First-principles data

Compound  Symmetry  Case  experiment  Theory  Remark  Result
HfO6SbY  P-31c  holes  -  r2SCAN+SOC  The holes are so heavy that they may hop rather than move in bands, which the calculation assumes  maximum S²σ/τ at room temperature 26 ×10¹⁰ W/(m K² s); maximum S²σ/τ at 600 K 30 ×10¹⁰ W/(m K² s); maximum S²σ/τ at 900 K 28 ×10¹⁰ W/(m K² s)
HgCd7Te8  F-43m  Te on Hg's site  -  DD-RSH-CAM  further charges may be stable  (2+/+) charge transition level above the VBM 0.36 eV; (2+/+) charge transition level below the CBM 1.28 eV; (+/0) charge transition level above the VBM 0.53 eV; (+/0) charge transition level below the CBM 1.11 eV
alpha-Bi2Pd  -  (0 1 0) surface plane, Bi2Pd termination above Bi2Pd  -  r2SCAN  -  surface energy per unit area 0.7 J/m²
Ca2IrH5  I4mm  -  Ca2IrH5 (fluorite-type metal lattice, Fm-3m): density = 4.8 g/cm³  r2SCAN  -  distance to the convex hull 0.0 meV atom⁻¹; E_coh 3.59 eV/atom; theoretical density 4.90 g cm⁻³; formation energy with SOC -0.720 eV/atom
4H-ZnS  P63mc  -0.5% biaxial strain in the (11-20) plane  unstrained ZnS (zincblende, F-43m): refractive index = 2.37 (average index)  v2-sregTM  -  optical absorption threshold at 10 per micron 3.835 eV; 589 nm reflectivity 19.94 %; n(589 nm) 2.614; Im(ñ) at 589 nm 0.000; n(193 nm) 2.452; Im(ñ) at 193 nm 2.159
Ir2Zn11  I-43m  -  volume = 14.53 Å³/atom (diffraction)  r2SCAN  -  average volume per atom 14 A^3/atom
α-La2O6W  -  -  -  r2SCAN  -  B_0 129 GPa
AlAs3In2  C2  (1 0 0) surface plane, 12.6-Å-thick slab  -  HSE06  -  computed smallest direct gap 1.582 eV
B2CNdRh2  I4/mmm  neutral Nd-site vacancy (V_Nd), neodymium-rich environment  -  r2SCAN  -  ΔE_f without atomic relaxation 6.18 eV; change in the non-4f part of the net moment 0.0 μB
C22H24N2O8  P-1  -  -  r2SCAN+rVV10  -  m_e*[100] 2.0 m_e
CaCu5Ga2  Immm  -  -  r2SCAN  -  real dielectric function ε_1(633 nm) -18; imaginary dielectric function ε_2(633 nm) 8.2
MoNi9Sn2  P4/mmm  119Sn Mössbauer spectrum  -  r2SCAN  -  Sn isomer shift δ (vs. CaSnO3 or SnO2) 1.35 mm/s; tin quadrupole splitting Δ -0.11 mm/s; electric field gradient (EFG) V_zz at tin nuclei 1.29 ×10²¹ V/m²; EFG asymmetry (Sn) 0.00